Computed values

Within PBE, TiSi5C6 (R3) is found to have an enthalpy of formation of -0.19 eV/atom. Within r2SCAN+U, Cl3 I1 Mn1 Rb2 (I4mm, #107) is found to have an enthalpy of formation of -1.86 eV/atom. pyrite-type ruthenium(IV) sulfide (Pa-3, #205) was studied in PET-OMAD-S (machine-learned potential), where its enthalpy of formation equals -0.71 eV/atom. In the lab, it shows a formation enthalpy of -205.9 kJ/mol (298 K). Within r2SCAN+rVV10, rhombohedral perovskite cesium triiodogermanate is found to have an enthalpy of formation of -0.93 eV/atom. Within RPBE, Al2 N1 P1 (R-3m, #166) is found to have an enthalpy of formation of -0.43 eV/atom. Ruddlesden-Popper SrLa₂Al₂O₇ (I4/mmm, #139) was studied in r2SCAN, where its enthalpy of formation equals -3.51 eV/atom. Within LDA, RbLuTe2 (R-3m) (remark: doubtful: it includes the strain energy of another functional's geometry) is found to have an enthalpy of formation of -1.32 eV/atom. Within r2SCAN, In4 Ir1 (I4/mmm, #139) is found to have an enthalpy of formation of -0.14 eV/atom. Within r2SCAN+rVV10, Sr3H4S5 (P-3m1) is found to have an enthalpy of formation of -1.28 eV/atom. Within r2SCAN, K1 La1 O6 Re2 (Pmma, #51) is found to have an enthalpy of formation of -2.21 eV/atom. mercuric bromoiodide (Cmc2₁, #36) was studied in r2SCAN+D4, where its enthalpy of formation equals -0.45 eV/atom. As1 Ga1 Li1 (P6₃/mmc, #194) was studied in PET-OMAD-S (machine-learned potential), where its enthalpy of formation equals -0.30 eV/atom.